Computed values

According to r2SCAN meta-GGA, A15 Mo3Al (at 6 GPa) has a mean atomic volume of 15 A^3/atom.
At the r2SCAN+U level, NiFe2SiO6 in R3, No. 146 shows a mean atomic volume of 9 A^3/atom.
According to DFT (PBE), rock-salt LaTe has a mean atomic volume of 34 A^3/atom. In the lab, it shows a volume of 33.32 Å³/atom (diffraction).
At the r2SCAN+rVV10 level, W(NH3)O3 in P1, No. 1 shows a mean atomic volume of 10 A^3/atom.
According to r2SCAN meta-GGA, La2IrIn8 in P4/mmm, No. 123 has a mean atomic volume of 25 A^3/atom. Experiment gives it a volume of 24.79 Å³/atom (293 K, diffraction).
At the r2SCAN meta-GGA level, Sr2LaSbO6 in P21/c shows a mean atomic volume of 15 A^3/atom.
At the r2SCAN meta-GGA level, KAcF4 in Pmn21, No. 31 shows a mean atomic volume of 18 A^3/atom.
At the r2SCAN+U level, FeVO4 in I41md, No. 109 shows a mean atomic volume of 10 A^3/atom. In experiments on FeVO4 (Cmcm), the volume is 11.86 Å³/atom (diffraction).
According to PBE+D3, berndtite (SnS2) in P-3m1, No. 164 (-1% biaxial strain in the (0001) plane) has a mean atomic volume of 23 A^3/atom.
According to r2SCAN meta-GGA, TiAl3 in Cmmm has a mean atomic volume of 16 A^3/atom.
According to r2SCAN meta-GGA, Fe8Co2Be5Si5 in I4/m, No. 87 (no spin) has a mean atomic volume of 9 A^3/atom.
According to PET-OMAD-S (machine-learned potential), CaTa2O6 in P-31m, No. 162 has a mean atomic volume of 13 A^3/atom. In experiments on CaTa2O6 (Pnma), the volume is 12.41 Å³/atom (diffraction).
At the HSEsol level, MgInGaTe4 in I-4, No. 82 shows a mean atomic volume of 33 A^3/atom.
At the r2SCAN meta-GGA level, LiAuGa in F-43m shows a mean atomic volume of 18 A^3/atom.
At the r2SCAN meta-GGA level, LuSbO4 in P21/c, No. 14 shows a mean atomic volume of 12 A^3/atom.
At the r2SCAN meta-GGA level, Be2ZrF8 in P-42m shows a mean atomic volume of 12 A^3/atom.